Computed values

Ag3ZnGa6 (P-3m1) was studied in DFT (r2SCAN), where its 4d-projected electron count per Ag site in the occupied bands equals 9.8, its mean energy of the filled silver 4d states measured from the Fermi level equals -5.48 eV, its 3d-projected electron count per Zn site in the occupied bands equals 10, its mean energy of the filled zinc 3d states measured from the Fermi level equals -7.91 eV, its 4s-projected electron count per Ga site in the occupied bands equals 1.3 and its mean energy of the filled gallium 4s states measured from the Fermi level equals -5.90 eV. Within r²SCAN+rVV10, Fdd2 PdF4(010) on R-3c NdAlO3(10-11) is found to have a shortest interatomic distance across the interface of 1.72 Å. Within DFT (r2SCAN), AgCu3V4O12 (Im-3) is found to have a μ_Ag of 0.03 Bohr magnetons, a μ_Cu of 0.48 Bohr magnetons, a μ_V of -0.53 Bohr magnetons and a μ_O of 0.10 Bohr magnetons. L12 NbRu3 was studied in DFT (PBEsol), where its heat of formation equals -0.12 eV atom⁻¹. Mobile holes (h⁺) in GeBr2F10 (P2_1/c) was studied in r²SCAN with spin–orbit coupling (remark: The holes are so heavy that they may hop rather than move in bands, which the calculation assumes), where its absolute Seebeck coefficient S(T = 300 K) at doping level N = 1e+18 cm⁻³ equals 784 μV K⁻¹, its absolute Seebeck coefficient S(T = 300 K) at doping level N = 1e+19 cm⁻³ equals 585 μV K⁻¹, its absolute Seebeck coefficient S(T = 300 K) at doping level N = 1e+20 cm⁻³ equals 388 μV K⁻¹ and its absolute Seebeck coefficient S(T = 300 K) at doping level N = 1e+21 cm⁻³ equals 195 μV K⁻¹. InCrF6 (C2/m) was studied in r²SCAN+U+rVV10, where its 11 component of the elastic stiffness tensor in Voigt notation equals 196 GPa, its 12 component of the elastic stiffness tensor in Voigt notation equals 5.9 GPa, its 13 component of the elastic stiffness tensor in Voigt notation equals 116 GPa, its 22 component of the elastic stiffness tensor in Voigt notation equals 51.7 GPa, its 23 component of the elastic stiffness tensor in Voigt notation equals 9.9 GPa and its 33 component of the elastic stiffness tensor in Voigt notation equals 169 GPa. Ru2PS3 (P2_1) was studied in DFT (PBEsol), where its magnetic moment equals 0.00 μB/atom. Within DFT (r2SCAN), TaNb2 (I4/mmm) is found to have a Bader volume averaged over Ta sites of 19.0 Å3 and a Bader volume averaged over Nb sites of 17.5 Å3. SrAg2InGe (Imm2) was studied in DFT (r2SCAN), where its real permittivity ε′ at 633 nm equals 6.9 and its dielectric loss factor ε″ at 633 nm wavelength equals 16. amorphous Al54Hf25La21 oxide was studied in DFT (r2SCAN) (remark: a learned potential made the glass), where its static dielectric constant ε_0 equals 14.487. InSiS3 (P-31m) was studied in a fit to the RPA's screening (on r²SCAN's bands), where its range-separation parameter of the model dielectric function equals 1.26 Å⁻¹. Within r²SCAN+rVV10, CuGaGeTe4 (I-4) (evaluated at temperature T = 300 K) is found to have a phonon thermal conductivity in the a direction inside one 100 nm grain of 3.0 W/mK, a lattice thermal conductivity along the b axis within a single 100 nm grain of 3.0 W/mK and a grain-interior phonon thermal conductivity parallel to c at 100 nm grain size of 2.5 W/mK. Fluorine at the oxygen position (F_O) in Ba2ScSbO6 (Fm-3m) was studied in r²SCAN with HSE06 band edges, where its ZPL position for hole capture by a center of charge -1 equals 3.76 eV, its Franck-Condon shift d_FC for capture of a hole by a center of charge -1 equals 1.23 eV, its mean phonon energy ħω for hole capture at q = -1 equals 73 meV, its lower bound on the electron–phonon coupling strength (Huang–Rhys S) for hole capture at defect charge -1 equals 16.9 and its E_em (radiative h⁺ capture, initial charge -1) equals 2.53 eV. Within DFT (r2SCAN), Ca2In5Sn (Pbam) is found to have a cell volume per atom of 25.9 Å3/atom. Within SCAN+rVV10, Mg2PtAg (P4/mmm) is found to have a cell volume per atom of 16.1 Å3/atom. Electrons in SeO2 (P42/mbc) was studied in r²SCAN with spin–orbit coupling, where its absolute Seebeck coefficient S(T = 600 K) at doping level N = 1e+18 cm⁻³ equals -681 μV K⁻¹, its absolute Seebeck coefficient S(T = 600 K) at doping level N = 1e+19 cm⁻³ equals -483 μV K⁻¹, its absolute Seebeck coefficient S(T = 600 K) at doping level N = 1e+20 cm⁻³ equals -289 μV K⁻¹ and its absolute Seebeck coefficient S(T = 600 K) at doping level N = 1e+21 cm⁻³ equals -124 μV K⁻¹. Within DFT (r2SCAN), Pt5Zn (Cmmm) is found to have a (ρλ)_max (worst transport axis) of 14.6 ×10⁻¹⁶ Ω m². Within DD-RSH-CAM, hydrogen at an interstitial site (H_i) in YMoB4 (Pbam) is found to have a (1+/0) CTL above the VBM of 0.39 eV and a (1+/0) CTL below the CBM of 0.00 eV. the zinc selenide/magnesium sulfide heterojunction grown on GaAs(110) was studied in HSE06 with spin–orbit coupling, where its CBO (MgS relative to ZnSe) equals 0.597 eV, its VBO (ZnSe relative to MgS) equals 1.617 eV, its theoretical band gap E_g of ZnSe equals 2.318 eV and its theoretical band gap E_g of MgS equals 4.532 eV. Ag3Sn/silicon (100) was studied in r²SCAN with HSE06 band edges (remark: this method failed its lab check), where its E_c − E_F at the interface equals 0.59 eV and its E_F − E_v at the interface equals 0.53 eV. Within r²SCAN with HSE06 band edges, antisite zinc on the tin sublattice (Zn_Sn) in chalcopyrite ZnSnP2 (I-42d) (in the growth environment that most promotes this defect) (remark: further charges may be stable) is found to have an E_form (E_F at midgap) of 0.52 eV. B19 TiPt (Pmma) was studied in DFT (r2SCAN) (remark: has imaginary modes; without LO-TO splitting), where its highest Γ-point phonon frequency equals 252 cm⁻¹. Within DFT (r2SCAN), Ga2O3 (R-3) is found to have a bulk modulus divided by modulus of rigidity of 2.03, a longitudinal sound velocity v_L of 7.15 km s⁻¹, a shear sound velocity of 3.90 km s⁻¹, a mean sound speed of 4.35 km s⁻¹, a Debye temperature θ_D of 599 K and a minimum phonon thermal conductivity of 1.8 W/mK. In experiments on Ga2O3 (C2/m), the Debye temperature is 562 K (single crystal, from elastic constants measured by resonant ultrasound spectroscopy). BaCuScTe3 (Cmcm) was studied in r²SCAN+rVV10 shifted to the HSE06 gap, where its theoretical onset energy in excess of the band gap E_g equals 0.42 eV, its optical absorption edge at 10 μm⁻¹ (direct transitions only) equals 2.20 eV, its direct-transition absorption coefficient α(589 nm) equals 7.2 per μm and its η_max of an ideal 0.5 μm thick solar cell (direct transitions only) equals 16.6 %.